First-principles data

tetragonal BaO2 in I4/mmm; r2SCAN; cell volume per atom: 17 Å³/atom; vs measured: volume = 16.52 Å³/atom (diffraction)